DFT results

With DFT-r2SCAN, we obtain for AlPt₆Y₂ (C2/m) (-0.75% equibiaxial strain in (001)) a V/N of 17.9 Å³/atom.
With DFT-r2SCAN, we obtain for SrReF6 (Fm-3m) a V/N of 20.8 Å³/atom.
Calculations on a randomly substituted solid solution of Ni₁.₅Co₀.₅GeO₄ (Fd-3m) with r²SCAN+U yield a V/N of 10.1 Å³/atom.
With DFT-r2SCAN, we obtain for Rh₄NiSi₂ (R-3m) a V/N of 13.3 Å³/atom.
With DFT-r2SCAN, we obtain for Mn2CuGa (F-43m) a V/N of 13.5 Å³/atom.
Calculations on PuOSe (P4/nmm) with DFT-r2SCAN yield a V/N of 17.6 Å³/atom.
With PET-MAD-S 1.6+D3(BJ) (machine-learned potential), we obtain for elemental bromine (Br) (P2₁/c) (remark: doubtful: it relaxed to a cell whose proportions differ from the given one's by over 8%) a V/N of 32.1 Å³/atom. In the lab, Br (Cmce) shows a volume of 32.99 Å³/atom (170 K, diffraction).
With DFT-r2SCAN, we obtain for Fr2RbH3 (I4/mmm) (-3% biaxial strain in the (100) plane) a V/N of 30.8 Å³/atom.
Calculations on perovskite potassium copper trifluoride (I4/mcm) with r²SCAN+rVV10 yield a V/N of 13.0 Å³/atom. As measured, it has a volume of 13.48 Å³/atom (diffraction).
Calculations on PuCuCsCl₆ (C2) with r²SCAN+U+rVV10 yield a V/N of 29.9 Å³/atom.
With r²SCAN+U+rVV10, we obtain for FeHgCs₂Br₆ (I4/mmm) a V/N of 33.8 Å³/atom.
With optB86b-vdW, we obtain for C40 vanadium disilicide (P6₄22) a V/N of 12.7 Å³/atom. When it is measured, the volume is 12.82 Å³/atom (diffraction).
With DFT-r2SCAN, we obtain for Ba₂Te₃ (I4₁md) a V/N of 39.4 Å³/atom.
Calculations on Nb₂Sc₅O₁₂ (C2/m) (-1.5% equibiaxial strain in (100)) with DFT-r2SCAN yield a V/N of 11.4 Å³/atom.
With DFT (LDA), we obtain for potassium lanthanum sulfide (KLaS₂) (P6₃/mmc) a V/N of 27.3 Å³/atom. When KLaS2 (R-3m) is measured, the volume is 28.79 Å³/atom (300 K, diffraction).
Calculations on CoCuCa₂N₂ (Pmmm) with DFT-r2SCAN yield a V/N of 15.0 Å³/atom.
Calculations on MgZn4Se4Te (Imm2) with mBEEF yield a V/N of 24.9 Å³/atom.
With B1WC, we obtain for TiHgCu₂S₄ (I-42m) a V/N of 19.6 Å³/atom.
Calculations on CuGeIn2O5 (P3m1) with rev-vdW-DF2 yield a V/N of 12.6 Å³/atom.
With r²SCAN+rVV10, we obtain for CsRbNi9In11 (R3m) a V/N of 20.9 Å³/atom.
With DFT-r2SCAN, we obtain for Cd3Zn3TeS3Se2 (Cm) a V/N of 24.9 Å³/atom.
Calculations on CsMg4SbP2 (P4/mmm) with MACE-MPA-0+D3(BJ) (machine-learned potential) yield a V/N of 26.7 Å³/atom.
Calculations on BiCu₃Pd₄ (P4/mmm) with DFT-r2SCAN yield a V/N of 14.8 Å³/atom.
With DFT-r2SCAN, we obtain for MgCo4B4 (P42/nmc) a V/N of 9.0 Å³/atom.